Simulation summary

Calculations on PbNbS2 (space group P63/mmc) with r2SCAN, for the best-conducting or the mean polarisation yield an energy of the lowest-lying plasmon mode for the most conducting or the mean polarization of 8.91 eV.
With GGA-PBEsol, we obtain for WMoCV (space group P3m1) a lowest zone-center optical phonon frequency (negative if imaginary) of -75.74 cm-1.
With PET-OMAD-S (machine-learned potential), we obtain for CdS (space group P63mc) an atomic volume of 24.7 Å³/atom. In experiments on CdS (F-43m), the volume is 24.81 Å³/atom (diffraction).
With HSEsol, we obtain for SrCu2As4 (space group I4/mmm) a crystallographic density Dx of 5.66 g cm⁻³ and a formation energy with respect to competing phases of 155 meV/atom.
Calculations on a neutral N vacancy (next to 3 Si and 1 Zn) in ZnSiN2 (space group R3m) (under -1.2% of biaxial strain in the (0001) plane (on the ordered crystal's own axes), 28-atom cell) with PBEsol0 yield a computed highest occupied to lowest unoccupied eigenvalue gap of 0.000 eV, a net magnetic moment of the simulation cell (spin only) of 1 Bohr magnetons and a maximum atom-resolved spin moment of 0.096 Bohr magnetons.
Calculations on SiPCl (space group Pnnm) with r2SCAN+D4 yield a crystallographic density Dx of 2.27 g cm⁻³ and a formation energy with respect to competing phases of 28 meV/atom.
Calculations on ThTe2I2 (space group C2/m) with r2SCAN+rVV10 yield an E_f of -1.17 eV/atom.
With r2SCAN+rVV10, we obtain for beta-InCl (space group Cmcm) a crystallographic density Dx of 4.08 g cm⁻³, a formation energy with respect to competing phases of 80 meV/atom and a cohesive energy of 2.91 eV/atom. Experimentally, InCl (Cmcm) has a density of 4.18 g/cm³ (red, 298 K). Experimentally, InCl (P213) has a cohesive energy of 2.95 eV per atom.
Calculations on the (110) surface of NiCu (space group Pm-3m) (10.0 Å film) with GGA-PBE yield a surface energy σ of 1.76 J m-2.
Calculations on SnPb3Se4 (space group Pm-3m) with GGA-PBEsol yield a crystallographic density Dx of 7.846 g cm⁻³, a mean nearest-neighbour (NN) spacing of 3.034 Å, an a of 6.069 Å, an average distance from Pb to its 6 nearest neighbors of 3.034 Å and an average distance from Sn to its 6 nearest neighbors of 3.034 Å.
With HSE, we obtain for LiBa2CuH6 (space group Fm-3m) a computed smallest direct band-gap energy Eg,dir of 2.06 eV, a crystallographic density Dx of 4.69 g cm⁻³ and a formation energy with respect to competing phases of 27 meV/atom.
With r²SCAN, we obtain for CsCl-type AgBr an E_f of -0.28 eV/atom. In the lab, AgBr (Fm-3m) shows a formation enthalpy of -100.37 kJ/mol (298 K).
With HSE (25% exact exchange in Si, 33% in Ge) defect energies with mass action, we obtain for silicon grown at 1200 °C under a hydrogen partial pressure of 10^−3 bar with gallium and tin concentrations of 10^20.1 and 10^20 cm⁻³ respectively a log10 p (cm^-3) of 20.10.
Calculations on LiLa2SbO6 (space group R-3) with r²SCAN (remark: without LO-TO splitting) yield a top zone-centre optical mode of 684 cm-1.
Calculations on SiO2 (space group I41/amd) with r2SCAN+D3(BJ) (remark: doubtful: it includes the strain energy of another functional's geometry) yield a total energy with respect to the P41212 structure of 163.2 meV/atom.
Calculations on zinc-blende ZnTe (+3% biaxial strain in the (001) plane) with r²SCAN yield an atomic volume of 29.1 Å³/atom. When unstrained ZnTe (F-43m) is measured, the volume is 28.22 Å³/atom (diffraction).
Calculations on HgPaO2(PO4) (space group P4/nmm) (no spin) with r²SCAN yield a crystallographic density Dx of 4.81 g cm⁻³ and a cohesive energy of 5.56 eV/atom.
Calculations on HfSiC2 (space group P-4m2) (+1.5% biaxial strain in the (001) plane) with r²SCAN yield an atomic volume of 13.3 Å³/atom.
Calculations on NaAlGa (space group P4/nmm) (on the lattice of NaAlSi) with LDA+SOC yield a D(E) averaged from about 0.2 eV below to about 0.2 eV above EF of 0.383 states/eV per atom.
With r²SCAN, we obtain for Mn9Be4Ga3 (space group P4/mmm) a crystallographic density Dx of 6.42 g cm⁻³, a cohesive energy of 3.41 eV/atom and a Fermi-level density of states of 0.59 per eV per atom.
Calculations on Cs2NiO2 (space group I4/mmm) with r²SCAN yield a crystallographic density Dx of 4.51 g cm⁻³, a formation energy with respect to competing phases of -52 meV/atom and a cohesive energy of 3.64 eV/atom.
With r²SCAN, we obtain for ScGaAl2N4 (space group P4mm) (remark: doubtful) an average electron effective mass of 0.28 m0.
With GGA-PBEsol, we obtain for half-Heusler TiNiGe (space group F-43m) a lowest zone-center optical phonon frequency (negative if imaginary) of 245.9 cm-1, a mean electronic dielectric constant ε∞ of 21.68, an average κL at room temperature of 24.25 W m⁻¹ K⁻¹, a directionally averaged lattice thermal conductivity at room temperature without isotope scattering of 27.18 W m⁻¹ K⁻¹, a zero-frequency electronic refractive index (directional average) of 4.657 and a Δn (ne − no) of 0.000.
With r²SCAN, we obtain for YbPdSn2 (space group Cmcm) a line resistivity at 8 nm linewidth and 300 K (square cross-section, r2SCAN) of 33.4 μΩ·cm.
Calculations on IrB3S3 (space group R3m) with r²SCAN yield a crystallographic density Dx of 6.23 g cm⁻³, a formation energy with respect to competing phases of 95 meV/atom and a cohesive energy of 5.29 eV/atom.
Calculations on cubic antiperovskite Sr3AsN with r2SCAN+rVV10 yield an atomic volume of 26.0 Å³/atom.
Calculations on MnBrCl (space group Pna21) with r2SCAN+U yield a maximum local moment m_max of 4.48 Bohr magnetons, a μ0M of 0.00 T and an E(lowest non-FM order) − E(FM) of -27 meV per magnetic atom.
With r2SCAN+rVV10, we obtain for a 2D sheet of MgSn5O6 (space group Pmm2) (2 layers) (remark: doubtful) a surface ionisation energy of 4.84 eV.
With r²SCAN, we obtain for HfFeAs (space group Pnma) a crystallographic density Dx of 11.04 g cm⁻³, a formation energy with respect to competing phases of 103 meV/atom, a cohesive energy of 5.30 eV/atom and a Fermi-level density of states of 0.39 per eV per atom.
Calculations on Th3SnN (space group Pm-3m) with r²SCAN yield a net spin moment of 0.00 Bohr magnetons per atom.
With HSE, we obtain for Ba3Fe2O7 (space group Cmce) an E_f of -2.15 eV/atom.
Calculations on a neutral silver-site vacancy in AgCuS (space group Cmcm) (Ag-rich) with r²SCAN yield a formation energy E_f of -0.34 eV.